Simulation summary

formula & symmetry & case & experiment & functional & result \\
\hline
TiO2 & Fm-3m, #225 & with the lattice vectors of ZrO2 & unstrained TiO2 (anatase, I41/amd): hole mass 0.8 m_e (298 K) & revPBE & hole effective mass (harmonic mean over directions) 0.582 m_e \\
AgTaO3 & P4/mbm, #127 & - & - & a calculation of effective masses (r²SCAN on HSE06's structure, without spin-orbit coupling) & averaged hole mass from the r2SCAN meta-GGA 1.43 m_e; m*_DOS,e 1.35 m_e; smallest principal value of the conduction-band effective mass tensor 0.31 m_e; m*e along the heaviest axis 0.60 m_e; vertical energy gap from the conduction band edge to the next band up 0.00 eV; density of states effective mass of holes mdh 2.10 m_e \\
zinc-blende CdSe & F-43m & - & density 5.67 g/cm³ (zincblende), a = 6.052 Å (zincblende, 300 K) & PBEsol & density ρ 5.628 g/cm³; mean nearest-neighbour (NN) spacing 2.637 Å; lattice parameter a 6.090 Å; shortest Cd nearest-neighbor distance 2.637 Å \\
hexagonal La2O3 & - & - & La2O3 (C-form, Ia-3): optical gap 5.6 eV (film, onset of strong absorption, UV absorption edge) & WC & calculated smallest direct gap 3.860 eV \\
MAX-phase Ti2CGa & - & - & - & PBEsol & ρph(300 K) in the ab plane 9.899 μΩ cm; phonon-limited resistivity along the c axis at 300 K 43.17 μΩ cm; total EPC strength λ 0.171; electron mean free path at 300 K 12.87 nm \\
anyuiite (AuPb2) & - & - & - & PBEsol with the coupling to phonons & Sommerfeld constant γ 3.80 mJ/(mol K²) \\
YHTe & P-6m2 & temperature: 300, bands: hse06, carriers: holes, doping: 19 & - & perturbation theory (r²SCAN) & electronic dielectric constant supplied to AMSET 9.5 \\
CsTl4I5 & Cmcm, #63 & - & - & PBE & density ρ 5.70 g/cm³; formation energy with respect to competing phases 27 meV per atom; E_coh 2.36 eV per atom \\
3R-AgAlO2 & - & - & - & r2SCAN & energy separation between the highest and second-highest valence bands at the VBM k-point 1.59 eV; minimum energy separation to the next conduction band for states near the CBM 4.85 eV; minimum energy spacing between the highest and second-highest valence bands near the band edge 1.35 eV; absolute CBM offset between spin channels 0.00 eV; abs(Ev↑ − Ev↓) 0.00 eV \\
Rb3K2I5 & C2/m & - & - & r²SCAN+rVV10 & density ρ 3.11 g/cm³; formation energy with respect to competing phases 56 meV per atom; E_coh 2.81 eV per atom \\
zinc-blende BP & F-43m & - & shear modulus 136 GPa, Young's modulus 362 GPa (polycrystal, nanoindentation), C11 315 GPa (zincblende), C12 100 GPa (293 K), C44 160 GPa (293 K), Poisson's ratio 0.19 & PET-OMAD-S (machine-learned potential) & Hill-averaged shear modulus GH 133.9 GPa; E_Hill 313.9 GPa; single-crystal elastic constant C11 300.2 GPa; single-crystal elastic constant C12 89.05 GPa; single-crystal elastic constant C44 156.6 GPa; VRH Poisson's ratio 0.172 \\
Na2OsTaO6 & P2_1/c, #14 & - & - & r2SCAN & volume magnetization μ0M 0.00 T \\
HfTiO4 & I4_1/amd, #141 & with the lattice vectors of HfSiO4 & - & PBEsol & mean nearest-neighbour (NN) spacing 1.785 Å; mean distance between the titanium site and the 4 closest atoms 1.738 Å \\
LuAu2 & I4/mmm, #139 & - & - & r2SCAN & room-temperature resistivity 8.3 μΩ cm \\
SiO2 & Fddd, #70 & under biaxial strain of +1% in the (001) plane, other dimensions fixed & unstrained SiO2 (amorphous, fused silica): band gap 9.0 eV (298 K) & r2SCAN & calculated VBM–CBM gap 6.19 eV \\
NaSbO2 & P2_1, #4 & - & - & r2SCAN & heat of formation -1.59 eV per atom \\